{"compound": "Pt5SnSi", "space_group": "P4/mmm", "method": "r2SCAN meta-GGA", "energy above hull [meV/atom]": 0.0, "cohesive energy [eV/atom]": 5.76, "states at Fermi level [per eV per atom]": 0.14, "unenhanced Sommerfeld coefficient [mJ/(mol K²)]": 2.31, "density [g/cm³]": 16.72, "formation energy with spin-orbit coupling [eV/atom]": -0.525}
{"compound": "La3Al2Si2", "space_group": "C2/m", "method": "r2SCAN meta-GGA", "energy above hull [meV/atom]": 62, "cohesive energy [eV/atom]": 4.70, "states at Fermi level [per eV per atom]": 0.51, "unenhanced Sommerfeld coefficient [mJ/(mol K²)]": 8.40, "density [g/cm³]": 4.96}
{"compound": "La14InSn", "space_group": "P4/mmm", "method": "r2SCAN meta-GGA", "energy above hull [meV/atom]": 16, "cohesive energy [eV/atom]": 4.01, "states at Fermi level [per eV per atom]": 1.05, "unenhanced Sommerfeld coefficient [mJ/(mol K²)]": 39.7, "density [g/cm³]": 6.46, "formation energy with spin-orbit coupling [eV/atom]": -0.220}
{"compound": "BaSnNbN3", "space_group": "Pna21", "method": "PET-MAD, harmonic, on a structure that the potential relaxed and DFT didn't", "ratio of the lowest phonon gap's upper edge to its lower (1 if there is no gap) by a learned potential": 1.04, "zero-point energy by a learned potential [meV per atom]": 57.3, "vibrational entropy at 298 K by a learned potential [J/(mol K)]": 154.2}
{"compound": "BaSiS3", "space_group": "C2/m", "method": "GGA-PBEsol", "lowest optical phonon at the zone centre (negative if imaginary) [cm⁻¹]": 56.41, "mean electronic relative permittivity": 5.315, "mean linear thermal expansion coefficient at 300 K [10⁻⁶/K]": 20.74, "mean Grüneisen parameter at 300 K": 1.342, "heat capacity at constant pressure at 300 K [J/(mol K)]": 111.75, "entropy at 298.15 K [J/(mol K)]": 162.35}
{"compound": "Zr3NiRhIrAl3", "space_group": "P-6", "method": "r2SCAN meta-GGA", "energy above hull [meV/atom]": 9, "cohesive energy [eV/atom]": 5.88, "states at Fermi level [per eV per atom]": 0.45, "unenhanced Sommerfeld coefficient [mJ/(mol K²)]": 9.54, "density [g/cm³]": 7.79, "formation energy with spin-orbit coupling [eV/atom]": -0.875}
{"compound": "ScGaAl", "space_group": "Pnma", "method": "r2SCAN meta-GGA", "energy above hull [meV/atom]": 4, "cohesive energy [eV/atom]": 4.07, "states at Fermi level [per eV per atom]": 0.63, "unenhanced Sommerfeld coefficient [mJ/(mol K²)]": 4.41, "density [g/cm³]": 4.36}
{"compound": "VPd5Pt4", "space_group": "C2/m", "method": "r2SCAN meta-GGA", "energy above hull [meV/atom]": 17, "cohesive energy [eV/atom]": 5.01, "states at Fermi level [per eV per atom]": 0.94, "unenhanced Sommerfeld coefficient [mJ/(mol K²)]": 22.1, "density [g/cm³]": 15.22, "formation energy with spin-orbit coupling [eV/atom]": -0.214}
{"compound": "Pd5Pt4In4", "space_group": "I4/m", "method": "r2SCAN meta-GGA", "energy above hull [meV/atom]": 49, "cohesive energy [eV/atom]": 4.54, "states at Fermi level [per eV per atom]": 0.39, "unenhanced Sommerfeld coefficient [mJ/(mol K²)]": 12.1, "density [g/cm³]": 13.77, "formation energy with spin-orbit coupling [eV/atom]": -0.459}
{"compound": "Fe12N5", "space_group": "P-31m", "method": "r2SCAN meta-GGA", "energy above hull [meV/atom]": 94, "cohesive energy [eV/atom]": 4.71, "states at Fermi level [per eV per atom]": 0.60, "unenhanced Sommerfeld coefficient [mJ/(mol K²)]": 24.0, "density [g/cm³]": 7.07}
{"compound": "La2Pt3SnSi4", "space_group": "P-4m2", "method": "r2SCAN meta-GGA", "energy above hull [meV/atom]": 52, "cohesive energy [eV/atom]": 5.67, "states at Fermi level [per eV per atom]": 0.25, "unenhanced Sommerfeld coefficient [mJ/(mol K²)]": 6.0, "density [g/cm³]": 9.49, "formation energy with spin-orbit coupling [eV/atom]": -0.978}
{"compound": "a-Zn0.28Ga0.27In0.23Sn0.22O1.47", "method": "r2SCAN+rVV10", "remark": "a learned potential made the glass", "vibrational entropy at 300 K [k_B per atom]": 2.55, "zero-point energy [meV/atom]": 64.7}
{"compound": "NbW3S8", "space_group": "Pmm2", "method": "r2SCAN+rVV10", "energy above hull [meV/atom]": 12, "cohesive energy [eV/atom]": 5.70, "states at Fermi level [per eV per atom]": 0.21, "unenhanced Sommerfeld coefficient [mJ/(mol K²)]": 5.9, "density [g/cm³]": 6.78, "formation energy with spin-orbit coupling [eV/atom]": -0.965}
{"compound": "CoPt", "space_group": "P4/nmm", "method": "r2SCAN meta-GGA", "energy above hull [meV/atom]": 68, "cohesive energy [eV/atom]": 5.27, "states at Fermi level [per eV per atom]": 0.84, "unenhanced Sommerfeld coefficient [mJ/(mol K²)]": 3.94, "density [g/cm³]": 15.98, "formation energy with spin-orbit coupling [eV/atom]": -0.059, "experiment": "CoPt (P4/mmm): density 15.5 g/cm³, formation enthalpy -25 kJ/mol (thermochemical compilation)"}
{"compound": "Ru5NiSi6", "space_group": "C2/m", "system": "-1% uniaxial strain along [010]", "method": "PBEsol+DMFT", "electronic heat capacity coefficient γ [mJ/(mol K²)]": 16.90}
{"compound": "CsMgI3", "space_group": "P63/mmc", "method": "r2SCAN+rVV10", "isochoric heat capacity (50 K) [J/(mol K)]": 80.5, "isochoric heat capacity (100 K) [J/(mol K)]": 106.0, "isochoric heat capacity (200 K) [J/(mol K)]": 119.0, "isochoric heat capacity (298 K) [J/(mol K)]": 122.0, "isochoric heat capacity (600 K) [J/(mol K)]": 124.0, "isochoric heat capacity (1000 K) [J/(mol K)]": 124.5}